Simulation summary

According to r2SCAN, hexagonal AlGaIr2Ti2 (P-6m2, no. 187) has an E_f of -0.8 eV per atom.

At the PBEsol level, monoclinic Al3CoGaRuSc3 (Pm, no. 6) (Pm order with 67% unlike pairs) shows an E_f of -0.6 eV per atom.

At the optPBE-vdW level, monoclinic BiLa6O6Sb (Cm, no. 8) (remark: doubtful: it includes the strain energy of another functional's geometry) shows an E_f of -3.0 eV per atom.

At the r2SCAN level, tetragonal BaFe2Si2 (I4/mmm, no. 139) shows an E_f of -0.2 eV per atom.

At the r2SCAN-L level, rhombohedral CGaOSc (R-3m, no. 166) (remark: doubtful: it includes the strain energy of another functional's geometry) shows an E_f of -1.5 eV per atom.

According to PBEsol, Na5InO4 (C2/m) has an E_f of -1.3 eV per atom.

According to r2SCAN+rVV10, orthorhombic CuHfS3Sn (Pmma, no. 51) has an E_f of -1.0 eV per atom.

At the AM05 level, orthorhombic Ni2Ti (Cmcm, no. 63) (remark: doubtful: it includes the strain energy of another functional's geometry) shows an E_f of -0.4 eV per atom.

At the r2SCAN level, Mg2Rh5ZnB2 (P4/mbm) shows an E_f of -0.6 eV per atom.

At the r2SCAN level, Ag2CeIn Heusler compound shows an E_f of -0.4 eV per atom.

According to r2SCAN, TaNb3Ru2 (Cmmm) has an E_f of -0.2 eV per atom.

According to r2SCAN+rVV10, rhombohedral CsMn4S8 (R-3m, no. 166) has an E_f of -0.9 eV per atom.

At the r2SCAN level, CaCuF5 (C2/c) shows an E_f of -2.8 eV per atom.

As measured, CoHf (Pm-3m) has a formation enthalpy of -95 kJ/mol (experimental value quoted from Guo and Kleppa). According to RPBE, B2 CoHf has an E_f of -0.4 eV per atom.

At the PET-OMAD-S (machine-learned potential) level, trigonal C4NbSi2Ta (P3m1, no. 156) shows an E_f of 0.0 eV per atom.

According to r2SCAN, Ag2Zn3 (I4/mmm) has an E_f of 0.0 eV per atom.

At the r2SCAN level, orthorhombic AuLa2Pd3 (Fmmm, no. 69) shows an E_f of -0.8 eV per atom.

At the MS1 level, cubic NbNi4Rh (F-43m, no. 216) (remark: doubtful: it includes the strain energy of another functional's geometry) shows an E_f of -0.3 eV per atom.

According to PBEsol, monoclinic Br4ITl5 (C2/m, no. 12) has an E_f of -0.9 eV per atom.

At the LDA level, monoclinic GeMg2O4Pb (Cm, no. 8) (remark: doubtful: it includes the strain energy of another functional's geometry) shows an E_f of -2.0 eV per atom.

According to r2SCAN, ScRuIrGa (Pmmm) has an E_f of -0.7 eV per atom.

According to HSE06, chalcopyrite CuGaS2 (I-42d) has an E_f of -0.7 eV per atom.

At the r2SCAN+rVV10 level, orthorhombic CuNa3Te2 (Pnma, no. 62) shows an E_f of -0.8 eV per atom.

At the mBEEF level, orthorhombic Bi2CaO8Sn (Immm, no. 71) (remark: doubtful: it includes the strain energy of another functional's geometry) shows an E_f of -1.5 eV per atom.